First-principles data

formula & space group & case & lab value & theory & result \\
\hline
K2OsO3 & P63/m, hexagonal & - & - & r2SCAN & electron density of states mass 34 m_e; effective density of conduction states at 300 K 5.1e+21 per cm³; distance to the next conduction band of its spin 0.00 eV; hole density of states mass 42 m_e; effective density of valence states at 300 K 6.8e+21 per cm³; distance to the next valence band of its spin 0.00 eV \\
MgCd6S7 & R3m, rhombohedral & - & - & PET-OMAD-S (machine-learned potential) & energy of formation -0.75 eV/atom \\
Ac2O3 & P-3m1, trigonal & at 4 GPa & Ac2O3 (P-3m1) at ambient pressure: volume = 18.16 Å³/atom (diffraction) & PBEsol & volume 17.2 Å³/atom \\
BaIrPtO6 & P312 & +1% biaxial strain in the (0001) plane, other dimensions held & - & M06-SX & largest spin moment on one atom 1.608 μB \\